Fe5CoAl6(121) slab [P2/m]
functional: r²SCAN
work function: 4.66 eV

Mg6AgAu3 [P21/m]
functional: r²SCAN
states at the Fermi level: 0.29 per eV per atom

MgScRhPt [P-42m]
functional: SCAN
remark: doubtful: it includes the strain energy of another functional's geometry
formation energy: -1.10 eV per atom

CsCdAuS2 [Cmme]
functional: revTPSS
lattice constant a: 6.575 Å
lattice constant b: 14.312 Å
lattice constant c: 5.962 Å
expt.: a = 6.583, b = 14.055, c = 6.037 Å (diffraction, on the paper's own axes)

CsCl-type rhodium aluminide
functional: r2SCAN+SOC
formation energy: -1.16 eV per atom
expt.: formation enthalpy = -212.7 kJ/mol (powder, direct synthesis calorimetry)

NdCrAsO [P4/nmm]
functional: r²SCAN
states at the Fermi level per eV per atom of its element (Nd 5d): 0.080
states at the Fermi level per eV per atom of its element (Cr 3d): 1.10
states at the Fermi level per eV per atom of its element (As 4s): 0.015
states at the Fermi level per eV per atom of its element (As 4p): 0.50
states at the Fermi level per eV per atom of its element (O 2p): 0.034

Li2PdBr6 [R-3]
functional: LDA (VWN)
mean electron effective mass: 1.21 electron masses

In3AlSb4 [P-43m]
functional: r2SCAN+rVV10
highest mode slope: 8.8 cm-1/GPa
highest mode Gruneisen parameter: 1.44
least Gruneisen parameter of modes from 50 cm-1: -2.3
bulk modulus: 49 GPa

Ti2Fe3As2 [R3m], neutral titanium vacancy (11-fold site), periodic cell with 28 atoms
functional: GGA-PBEsol
remark: doubtful: the moment doesn't fit the electron count, so bands are partly filled on this k-mesh
net spin moment of the cell: 2.799 μB
largest spin moment on one atom: 0.880 μB

Li8Nb2O9 [P-1], magnesium atom occupying a lithium lattice site, 2i site at (0.29, 0.63, 0.05)
functional: r2SCAN with HSE06 band edges
remark: further charges may be stable
transition level above valence band (+1/0): 4.12 eV
transition level below conduction band (+1/0): 0.82 eV

CdSbO2F [P21/m]
functional: MS-B86bl
remark: doubtful: it includes the strain energy of another functional's geometry
formation energy: -1.39 eV per atom

Ca2Pt5AuAl4 [Cmmm], +1.5% [001] uniaxial strain
functional: HSE12
uniaxial stress, positive in tension: 3.493 GPa